- Fe2TeO6 (P42/mnm, Z = 2, powder, diffraction): conventional cell volume (lab-measured) 192.2 Å³, or 10.68 Å³ per atom
- Al2U (C15 Cu2Mg type, Fd-3m, 24 atoms per cell): conventional cell volume (lab-measured) 464.4 Å³, or 19.35 Å³ per atom
- Ir (fcc, Fm-3m, 4 atoms per cell, X-ray diffraction): conventional cell volume (lab-measured) 54.87 Å³, or 13.72 Å³ per atom
- C7H5NO2 (P-1, 30 atoms per cell, 180 K, diffraction): conventional cell volume (lab-measured) 289.1 Å³, or 9.64 Å³ per atom